First-principles data

Experiment gives NbC (NaCl-type, Fm-3m) a cohesive energy of 8.145 eV per atom. Experiment gives NbC (face-centred cubic, Fm-3m) a density of 7.82 g/cm³. r²SCAN gives NbC [P6$_{3}$/mmc, #194] a mass density of 7.34 g/cm³, a cohesive energy per atom of 7.28 eV atom⁻¹ and an electronic DOS g(E$_{F}$) of 0.419 per eV per atom.

r²SCAN gives CsRbAu [Cmcm] a mass density of 3.64 g/cm³, a decomposition energy ΔE$_{d}$ (compound minus competing phases) of 83 meV per atom, a cohesive energy per atom of 1.78 eV atom⁻¹ and an electronic DOS g(E$_{F}$) of 0.64 per eV per atom.

r²SCAN predicts that Na$_{2}$W$_{2}$Re$_{2}$O$_{13}$ [I4/mmm, #139] has a mass density of 7.05 g/cm³, a decomposition energy ΔE$_{d}$ (compound minus competing phases) of 77 meV per atom, a cohesive energy per atom of 5.72 eV atom⁻¹ and an electronic DOS g(E$_{F}$) of 0.17 per eV per atom.

Experimentally, YScO3 (perovskite, Pnma) has a density of 4.931 g/cm³ (from unit-cell volume). r²SCAN predicts that YScO$_{3}$ [R32, #155] has a mass density of 4.62 g/cm³, a decomposition energy ΔE$_{d}$ (compound minus competing phases) of 75 meV per atom and a cohesive energy per atom of 7.13 eV atom⁻¹.

r²SCAN gives BeB$_{2}$C$_{2}$ [P6$_{3}$/mmc, #194] a mass density of 2.33 g/cm³, a decomposition energy ΔE$_{d}$ (compound minus competing phases) of 36 meV per atom and a cohesive energy per atom of 6.41 eV atom⁻¹.

PBEsol predicts that TaVO5 [P2/m] has a mass density of 4.727 g/cm³, a ⟨d$_{NN}$⟩ of 1.785 Å, an a of 5.419 Å, a b of 3.425 Å, a cell parameter along the c axis of 11.81 Å and a conventional unit cell angle β of 91.73 degrees.

r2SCAN+D4 predicts that RhTe$_{3}$ [Pmma, #51] has a mass density of 7.36 g/cm³ and an electronic DOS g(E$_{F}$) of 0.333 per eV per atom.

r²SCAN gives double perovskite Ba$_{2}$DyMoO$_{6}$ a mass density of 7.05 g/cm³, a decomposition energy ΔE$_{d}$ (compound minus competing phases) of -28 meV per atom and an electronic DOS g(E$_{F}$) of 0.29 per eV per atom.

r²SCAN gives BaNb2O5 [Pmma] a mass density of 6.50 g/cm³, a decomposition energy ΔE$_{d}$ (compound minus competing phases) of 35 meV per atom, a cohesive energy per atom of 6.63 eV atom⁻¹ and an electronic DOS g(E$_{F}$) of 0.22 per eV per atom.

r²SCAN gives LiCuAl [Imma, #74] a mass density of 3.64 g/cm³, a decomposition energy ΔE$_{d}$ (compound minus competing phases) of 61 meV per atom, a cohesive energy per atom of 3.20 eV atom⁻¹ and an electronic DOS g(E$_{F}$) of 0.29 per eV per atom.

As measured, CuInO2 (R-3m) has a = 3.29, c = 17.39 Å (3-layer polytype, powder). PBEsol gives delafossite CuInO2 [R-3m] a mass density of 6.435 g/cm³, a ⟨d$_{NN}$⟩ of 1.912 Å, an a of 3.300 Å, a cell parameter along the c axis of 17.27 Å and an In-site bond length averaged over the 6 nearest neighbours of 2.178 Å.

r2SCAN+rVV10 gives LiTlI$_{2}$ [I4/mcm, #140] a mass density of 5.86 g/cm³, a decomposition energy ΔE$_{d}$ (compound minus competing phases) of 5 meV per atom and a cohesive energy per atom of 2.74 eV atom⁻¹.

PBEsol gives SrIn$_{6}$Al [Fm$\bar{3}$m, #225] a mass density of 6.56 g/cm³ and an electronic DOS g(E$_{F}$) of 0.53 per eV per atom.

r²SCAN gives AgBe2C (silver beryllium carbide) [P-3m1] a mass density of 5.72 g/cm³ and an electronic DOS g(E$_{F}$) of 0.162 per eV per atom.

r²SCAN predicts that In$_{2}$AlN$_{2}$Sb [I$\bar{4}$m2, #119] has a mass density of 6.111 g/cm³, a ⟨d$_{NN}$⟩ of 2.210 Å, an a of 3.228 Å, a cell parameter along the c axis of 21.20 Å and a N-site bond length averaged over the 4 nearest neighbours of 2.033 Å.

PBE predicts that YGaAl [P$\bar{6}$m2, #187] has a mass density of 4.96 g/cm³, a decomposition energy ΔE$_{d}$ (compound minus competing phases) of 11 meV per atom, a cohesive energy per atom of 4.01 eV atom⁻¹ and an electronic DOS g(E$_{F}$) of 0.39 per eV per atom.

r²SCAN predicts that Ce$_{2}$Cu$_{2}$In [P4/mbm, #127] has a mass density of 7.50 g/cm³, a decomposition energy ΔE$_{d}$ (compound minus competing phases) of -10 meV per atom, a cohesive energy per atom of 3.94 eV atom⁻¹ and an electronic DOS g(E$_{F}$) of 0.95 per eV per atom.

r²SCAN predicts that BiGaO$_{3}$ [Pcca, #54] has a mass density of 7.80 g/cm³, a decomposition energy ΔE$_{d}$ (compound minus competing phases) of 16 meV per atom and a cohesive energy per atom of 4.41 eV atom⁻¹.

r²SCAN gives ScRe$_{5}$B$_{3}$ [Fmmm, #69] a mass density of 15.70 g/cm³, a cohesive energy per atom of 6.97 eV atom⁻¹ and an electronic DOS g(E$_{F}$) of 0.56 per eV per atom.

When AgSbTe2 (Fm-3m) is measured, the density is 7.12 g/cm³ (composition possibly Ag19Sb29Te52). r2SCAN+rVV10 predicts that D4-ordered AgSbTe$_{2}$ has a mass density of 7.25 g/cm³, a decomposition energy ΔE$_{d}$ (compound minus competing phases) of 9 meV per atom, a cohesive energy per atom of 2.84 eV atom⁻¹ and an electronic DOS g(E$_{F}$) of 0.21 per eV per atom.

r²SCAN predicts that LiBiSe$_{2}$ [Fd$\bar{3}$m, #227] has a mass density of 6.37 g/cm³, a decomposition energy ΔE$_{d}$ (compound minus competing phases) of -14 meV per atom and a cohesive energy per atom of 3.05 eV atom⁻¹.

When AgBiS2 (matildite, P-3m1) is measured, the density is 6.9 g/cm³ (specific gravity of mineral). PBEsol gives AgBiS$_{2}$ [Fd$\bar{3}$m, #227] a mass density of 7.41 g/cm³.

r2SCAN+U gives KZrVF6 [F-43m] a mass density of 3.34 g/cm³.

r2SCAN+U+rVV10 predicts that Ba$_{2}$CoO$_{3}$I [P4/nmm, #129] has a mass density of 5.91 g/cm³.